Computed values

We ran r2SCAN on trigonal Ta4Al2CN (space group P-31m, no. 162) and found that its formation energy is -0.67 eV per atom.

We ran r²SCAN with HSE06 band edges on a F_S center in tetragonal Ag2MgGeS4 (space group I-4, no. 82) (in the growth limit that most favours this defect) (remark: further charges may be stable) and found that its formation energy for E_F in the middle of the band gap is 1.74 eV.

When Mg3GeTe (space group R3m) is calculated with r²SCAN+rVV10, the K_0 is 43 GPa.

We ran Meep, on r²SCAN on tetragonal TiTa2W3Ru3Sn (space group P4/nmm, no. 129) and found that its WGP extinction ratio at λ = 248 nm is 34.5 dB and its optical transmittance of the wire grid at a wavelength of 248 nm is 48 %.

When the Be_i-Fe_Ga associate in wurtzite gallium mononitride (space group P63mc, no. 186) is calculated with HSE06, the charge-state transition level (+1/+2) referenced to the VBM is 1.21 eV, the charge-state transition level (+1/+2) under the CBM is 1.99 eV, the charge-state transition level (0/+1) referenced to the VBM is 3.10 eV and the charge-state transition level (0/+1) under the CBM is 0.09 eV.

When hexagonal Ba2Ni (space group P63mc, no. 186) is calculated with r²SCAN+rVV10, the plasma frequency is 2.28 eV, the rms electron group velocity at E_F is 4.33 ×10⁵ m/s, the electrical resistivity times electron MFP is 41.3 ×10⁻¹⁶ Ω m², the smallest intraband plasma frequency is 2.24 eV, the largest intraband plasma frequency is 2.35 eV and the resistivity–mean free path product along the best axis is 38.7 ×10⁻¹⁶ Ω m².

When monoclinic Ni3AlSn (space group P2/m, no. 10) is calculated with r2SCAN, the formation energy is -0.38 eV per atom.

When monoclinic aluminum orthotantalate (space group C2/m, no. 12) is calculated with r2SCAN, the static dielectric constant ε_0 is 11.1.

We ran r2SCAN on tetragonal HfTa2Mn3 (space group P4/mmm, no. 123) and found that its density of states at the Fermi energy including spin-orbit interaction is 0.55 per eV per atom and its cohesion energy calculated with SO coupling is 5.21 eV per atom.

When trigonal K2U(PO4)2 (space group P-3, no. 147) is calculated with r²SCAN+U, the magnetic moment on the uranium atom is 1.71 Bohr magnetons.

When cubic CrMg6 (space group Fm-3m, no. 225) is calculated with HSE06 (remark: not the ground state), the formation energy is 0.16 eV per atom.

When Be2GeSiP4 (space group I-4) is calculated with r2SCAN, the electron Fröhlich parameter α_e is 0.117, the electron polaron binding energy is 6.6 meV, the polaronic electron mass is 0.35 m_0, the Fröhlich α (holes) is 0.136, the hole polaron binding energy is 7.7 meV and the polaronic hole mass is 0.43 m_0.

When rhombohedral Sc2SiS (space group R-3m, no. 166) is calculated with r²SCAN with spin–orbit coupling (remark: The undoped crystal's own electrons and holes change the coefficient by 10 μV/K or more up to 10²¹ per cm³ at 300 K, up to 10²¹ at 600 K and up to 10²¹ at 900 K, and the second set's often at heavier doping and lower temperature too. Those values, of which some even have their sign reversed, hang on the overlap, and on giving electrons and holes the same relaxation time. r2SCAN can close a real gap. HSE06 gives these bands no gap), the σ/τ (undoped, 300 K) is 190 ×10¹⁸ per Ω m s, the σ/τ (undoped, 600 K) is 190 ×10¹⁸ per Ω m s and the σ/τ (undoped, 900 K) is 190 ×10¹⁸ per Ω m s.

When tetragonal MoFe2Pt (space group I-4m2, no. 119) is calculated with r2SCAN, the η of the EFG at Mo is 0.00.

When rhombohedral Sn3TeSe8 (space group R-3m, no. 166) is calculated with r²SCAN+rVV10, the G is 16.6 GPa, the elastic modulus (E) is 42.1 GPa, the Poisson ratio (ν) is 0.27, the calculated density is 5.72 g/cm^3, the bulk modulus B is 24.0 GPa and the universal elastic anisotropy index is 3.7.

We ran r2SCAN on cubic PuZrF6 (space group Fm-3m, no. 225) and found that its saturation magnetisation μ_0M_s is 0.40 T and its spin polarization at E_F is 100 %.

We ran HSE06 on chalcopyrite CuBS2 (+1.5% isotropic strain within the (100) plane) and found that its calculated E_g^dir is 2.899 eV. Experiment gives unstrained CuBS2 (I-42d) a band gap of 3.61 eV (powder, UV-Vis diffuse reflectance).

We ran AM05 on rhombohedral HgMg3S4 (space group R3m, no. 160) and found that its m_h* (harmonic average over directions) is 0.466 m_0.

When triclinic C8H16Ag2N8Pt (space group P-1, no. 2) is calculated with r²SCAN+rVV10 shifted to the HSE06 gap, the direct-transition absorption onset at α = 1 × 10⁴ cm⁻¹ is 3.54 eV, the calculated absorption onset relative to the band gap is 0.04 eV, the direct-transition absorption onset at α = 10 × 10⁴ cm⁻¹ is 3.56 eV, the 589 nm absorption coefficient due to k-conserving transitions is 0.00 per μm and the maximum theoretical PV efficiency for a 0.5-micrometer-thick absorber (direct absorption only) is 1.1 %.

We ran r2SCAN on Be2HgZnTe4 (space group Cm) and found that its volume is 27.2 Å^3/atom.

When orthorhombic Y5Rh5Ga (space group Cmcm, no. 63) is calculated with r2SCAN, the average QTAIM atomic volume of Y is 15.9 Å^3, the average QTAIM atomic volume of Rh is 26.3 Å^3 and the average QTAIM atomic volume of Ga is 17.5 Å^3.

When a film of Pt3Sn (111) on Sr-terminated SrSnO3 (010) is calculated with r²SCAN+rVV10 with HSE06 band edges, the n-type barrier height is 0.96 eV.

We ran HSE06 with independent particles on tetragonal BaLa2MnTeS4 (space group I4/mcm, no. 140) (wavelength: 193) and found that its α_HSE06(193 nm) is 118.98 per μm and its electronic dielectric constant ε_∞ (HSE06, IPA) is 6.38.

When triclinic Bi2WTe5 (space group P-1, no. 2) is calculated with r²SCAN+rVV10, the calculated density is 7.66 g/cm^3, the energy relative to the most stable decomposition products is 45 meV/atom, the cohesive energy is 3.42 eV per atom and the Fermi-level density of states is 0.12 per eV per atom.

We ran DD-RSH-CAM on interstitial H in BiSb3Te6 (space group R-3m) (remark: further charges may be stable) and found that its charge-state transition level (-1/+1) referenced to the VBM is 0.30 eV and its charge-state transition level (-1/+1) under the CBM is 0.08 eV.

When MoSi2-type Ti2Pd (space group I4/mmm, no. 139) is calculated with r²SCAN+SOC, the volume is 15.9 Å^3/atom. Measurements on it find a volume of 16.00 Å³/atom (diffraction).

We ran r²SCANh on K2NiF4-type distrontium titanate (remark: the highest polar mode's) and found that its zone-centre transverse optical phonon frequency is 552 1/cm.

We ran r2SCAN on hexagonal BaSn3 (space group P63/mmc, no. 194) and found that its formation energy is -0.50 eV per atom. When BaSn3 (P63/mmc) is measured, the formation enthalpy is -189 kJ/mol (from Ba and grey Sn).

We ran r2SCAN on HfRh2Ag (space group P4/mmm) and found that its R at λ = 450 nm is 60 %, its R at λ = 550 nm is 56 %, its R at λ = 633 nm is 52 % and its R at λ = 650 nm is 50 %.

When trigonal Hf4Au2CN (space group P-3m1, no. 164) is calculated with r2SCAN, the worst-axis ρ_0λ is 40.5 ×10⁻¹⁶ Ω m².

We ran r2SCAN on trigonal Ba3Pb2ThO9 (space group P-3m1, no. 164) and found that its r2SCAN band gap without spin-orbit coupling is 1.26 eV.

We ran r2SCAN on trigonal BaPtRhO6 (space group P312, no. 149) and found that its energy above the hull (EAH) is 53 meV/atom, its cohesive energy is 4.59 eV per atom, its calculated density is 6.47 g/cm^3 and its ΔH_f (incl. SOC) is -1.251 eV per atom.